ordered Sc₀.₅Ga₀.₅N (P3m1) (in the ScInN₂ lattice) was studied in GW (G0W0@PBE), where its calculated band gap Eg equals 1.95 eV.

Within DFT (r2SCAN), half-Heusler yttrium palladium bismuthide is found to have a heat of formation of -1.05 eV per atom.

magnesium metagermanate (C2/m) was studied in DFT (PBEsol), where its heat of formation equals -2.25 eV per atom. In the lab, MgGeO3 (phase not stated) shows a formation enthalpy of -1208.3 kJ/mol (298 K).

Hg2SeO2F2 (P2/c) was studied in r2SCAN+D4, where its heat of formation equals -1.08 eV per atom.

Within r2SCAN+U, LaBiNi₂O₆ (R3) is found to have a volume of 12.3 Å^3/atom.

Within DFT (r2SCAN), Cd3SiO5 (P4/nmm) is found to have a crystallographic density Dx of 6.35 g/cm^3, an energy above the lowest-energy combination of other phases of 1 meV/atom and a cohesive energy of the solid of 4.34 eV per atom.

Within DFT (r2SCAN), NaBiO3 (Pnma) is found to have a volume of 12.9 Å^3/atom. Measurements on NaBiO3 (R-3) find a volume of 14.30 Å³/atom (diffraction).

MnWO4 (P2/c) was studied in PBEsol, at 300 K with vibrations, where its atomic volume at 300 K with phonon contributions (PBEsol) equals 11.20 Å^3/atom. In the lab, it shows a volume of 11.58 Å³/atom (diffraction).